Reported measurements

[experimental] NaCrO2 (CsCl2I type, R-3m, hexagonal axes, 12 atoms per cell): volume of the unit cell = 121 Å³
[experimental] C7INF4 (Pna21, Z = 4, 180 K, diffraction): volume of the unit cell = 803 Å³
[experimental] La4S3N2 (Pnnm, Z = 2, single crystal, single-crystal X-ray diffraction): volume of the unit cell = 416 Å³
[experimental] MnH6C6S2N2O6F6 (P-1, Z = 1, 110 K, diffraction): volume of the unit cell = 372 Å³
[experimental] BaCdP2O7 (P-1, 22 atoms per cell, diffraction): volume of the unit cell = 296 Å³
[experimental] La2C3 (I-43d, 40 atoms per cell, diffraction): volume of the unit cell = 685 Å³
[experimental] NdB6 (D2_1 (CaB6 type), Pm-3m, 7 atoms per cell): volume of the unit cell = 69 Å³
[experimental] Ce2NiGa12 (P4/nbm, Z = 2, X-ray powder diffraction): volume of the unit cell = 578 Å³
[experimental] YbSe (Fm-3m, Z = 4): volume of the unit cell = 209 Å³
[experimental] KSn3As3 (Pnma, Z = 4, 173 K, X-ray diffraction): volume of the unit cell = 801 Å³
[experimental] BaZnPb (P63/mmc, Z = 2, diffraction): volume of the unit cell = 194 Å³
[experimental] Zr2Rh (CuAl2 type, I4/mcm, 12 atoms per cell, quenched from 1000 C): volume of the unit cell = 236 Å³
[experimental] NpRu2 (Fd-3m, Z = 8): volume of the unit cell = 413 Å³
[experimental] TlHg3Sb2Br3 (Pbcm, 36 atoms per cell, diffraction): volume of the unit cell = 1130 Å³
[experimental] Cr2FeO4 (cubic, Fd-3m, Z = 8, XRD database card): volume of the unit cell = 588 Å³
[experimental] Mn2O3 (cubic, Ia-3, 80 atoms per cell): volume of the unit cell = 838 Å³